Formula; Symmetry; System; Theory; Remark; Result; measured
orthorhombic CsHO; Cmc2₁, no. 36; biaxial ε∥ = +1.5%, (001) plane; HSE06; -; lowest zone-centre optic mode frequency (negative when imaginary) 41.77 cm⁻¹; -
rhombohedral BaCu₂Al; R3̄m, no. 166; -; r2SCAN; -; calculated Eg 0.0 eV; -
triclinic SrGe₂O₅; P1̄, no. 2; at T = 600 K; r2SCAN; -; "phononic part of the thermal conductivity for heat flow along the crystallographic a axis 2.5 W/(m·K); κL,b 2.7 W/(m·K); lattice thermal conductivity along the c axis 3.0 W/(m·K)"; -
cubic MnNiIrAl; F4̄3m, no. 216; -; r2SCAN; -; "mean Bader effective charge QB of Mn 0.81 e; mean Bader effective charge QB of Ni -0.44 e; mean Bader effective charge QB of Ir -2.42 e; mean Bader effective charge QB of Al 2.05 e"; -
tetragonal La₂MnAuC; P4/mmm, no. 123; -; r2SCAN; -; "small-sphere absorption in water over the 400–700 nm range 24 μm²/μm³; small-sphere absorption in water over the 700–1350 nm range 6.9 μm²/μm³"; -
C15H14Cl2N2O2; P-1; -; r2SCAN+rVV10; -; "average Bader volume per C atom 9.1 Å³; average Bader volume per H atom 6.4 Å³; average Bader volume per O atom 15.4 Å³; average Bader volume per N atom 15.1 Å³; average Bader volume per Cl atom 30.3 Å³"; -
cubic Pa₂Ru₆P; Fm3̄m, no. 225; -; r2SCAN; -; "partial DOS of Pa 6d states at EF per eV and Pa atom 0.17; partial DOS of Pa 5f states at EF per eV and Pa atom 0.30; partial DOS of Ru 4d states at EF per eV and Ru atom 0.48; partial DOS of P 3p states at EF per eV and P atom 0.11"; -
BiAuOS; P21; -; r2SCAN; -; bulk modulus 22.2 GPa; -
I-42d AgAlTe2(103) on C2/m Ga2O3(100); -; -; r2SCAN+rVV10 with HSE06 band edges; -; "Ev(AgAlTe₂) - Ev(Ga₂O₃) 2.80 eV; Ec(AgAlTe₂) - Ec(Ga₂O₃) 0.598 eV"; -
tetragonal LaScO₂S; P4mm, no. 99; -; r2SCAN; -; static dielectric constant κ 14; -
CaPdGa2Al4; P4/mmm; -; r2SCAN; -; "real part ε1 of the complex permittivity for 633 nm light 2.3; imaginary part of the dielectric function at 633 nm 16"; -
monoclinic In₅Ga₆; C2/m, no. 12; -; r2SCAN; -; "R(450 nm) 87 %; R(550 nm) 86 %; R(633 nm) 86 %; R(650 nm) 86 %"; -
tetragonal iron digermanide; P4₂/mnm, no. 136; -; SevenNet-l3i5 (machine-learned potential); without LO-TO splitting; maximum zone-center phonon frequency (no LO-TO splitting) 308 cm⁻¹; -
LiCuVO4; Imma; -; RPBE; it relaxed far from the starting structure; calculated Eg 0.7 eV; optical gap 2.15 eV (single crystal, along b, ellipsometry on cooling)
orthorhombic Ti₃GaC; Cmcm, no. 63; -; r2SCAN; -; total magnetic moment per atom 0.0 Bohr magnetons per atom; -
NaLi2V3O6; Cm; on the lattice of NaLi2Nb3O6; r2SCAN; -; lowest zone-centre optic mode frequency (negative when imaginary) 131.4 cm⁻¹; -
tetragonal BaMn₂As₂O; P4/mmm, no. 123; -; SevenNet-l3i5 (machine-learned potential); -; bulk modulus B 60 GPa; -
BaCa2V2O8; R-3; at 600 K; r2SCAN; -; "phonon frequency at which cumulative κ_lat reaches 50% of the total 77 cm⁻¹; phonon frequency at which cumulative κ_lat reaches 90% of the total 800 cm⁻¹"; -
LaAgZnAs2; P3m1; -; r2SCAN; -; "average Bader volume per La atom 22.1 Å³; average Bader volume per Ag atom 20.9 Å³; average Bader volume per Zn atom 16.2 Å³; average Bader volume per As atom 27.4 Å³"; -
BaNi2Pd3; P6/mmm; u: 3.0, double counting: fixed, kelvin: 600; PBEsol+DMFT at 600 K with U = 3 eV and a fixed double counting; -; smaller of the magnetic-ion shares of the valence and conduction band edge states in DMFT, taken as 0 when no gap exists or a wide band sets it 0.00 %; -
tetragonal CaYAgZn; P4mm, no. 99; -; r2SCAN; -; "NN Y–Zn separation 3.04 Å; NN Y–Ag separation 3.09 Å; NN Ca–Zn separation 3.22 Å"; -
monoclinic ordered Cs₁.₅Rb₀.₅CdSn; Pm, no. 6; -; r2SCAN; -; E_form -0.3 eV/atom; -
orthorhombic CdSbP; I2₁2₁2₁, no. 24; in the unit cell of CdAsP; HSE06; -; calculated Eg^dir 1.401 eV; -
monoclinic K₂Au₂Se₃; C2/c, no. 15; -; r2SCAN+rVV10; -; "energy above hull (E_hull) 51 meV per atom; cohesive energy of the solid 3.19 eV/atom; crystal density 5.82 g/cm3; E_form (SOC) -0.673 eV/atom"; -
LaCrTeO6; P-31c; at 600 K; r2SCAN+U; -; "median MFP of heat-carrying phonons 11 nm; κ-weighted median phonon speed 2.7 km/s; median heat-carrier lifetime 4.4 ps"; -
cubic Si₃Sb₄; Fd3̄m, no. 227; -; PET-MAD-S 1.6 (machine-learned potential); -; lowest zone-centre optic mode frequency (negative when imaginary) 40.77 cm⁻¹; -
rhombohedral BaSc₂Ni₉; R3̄m, no. 166; -; r2SCAN; -; "shear modulus 50.2 GPa; E-modulus 134 GPa; Poisson ratio (ν) 0.33; crystal density 7.51 g/cm3; bulk modulus 132 GPa; elastic anisotropy (universal index) 0.44"; -
hexagonal Sc₂MnGa₃; P6₃/mmc, no. 194; -; r2SCAN+SOC; -; local orbital moment on Sc for spin quantisation along the c axis -0.001 Bohr magnetons; -
monoclinic Be₂Si₂N₃Sb; C2, no. 5; -; optPBE-vdW; -; atomic volume 14 Å³ per atom; -
triclinic Co₂Ni₂Pt₇; P1̄, no. 2; -; r2SCAN; -; "mean Bader effective charge QB of Co 0.66 e; mean Bader effective charge QB of Ni 0.46 e; mean Bader effective charge QB of Pt -0.32 e"; -
tetragonal Pt₃AuZn₄; P4/mmm, no. 123; -; LDA+SOC; doubtful: it includes the strain energy of another functional's geometry; E_form -0.4 eV/atom; -
monoclinic Sr₂Ir₃O₈; C2/m, no. 12; -; r2SCAN; -; total magnetic moment per atom 0.0 Bohr magnetons per atom; -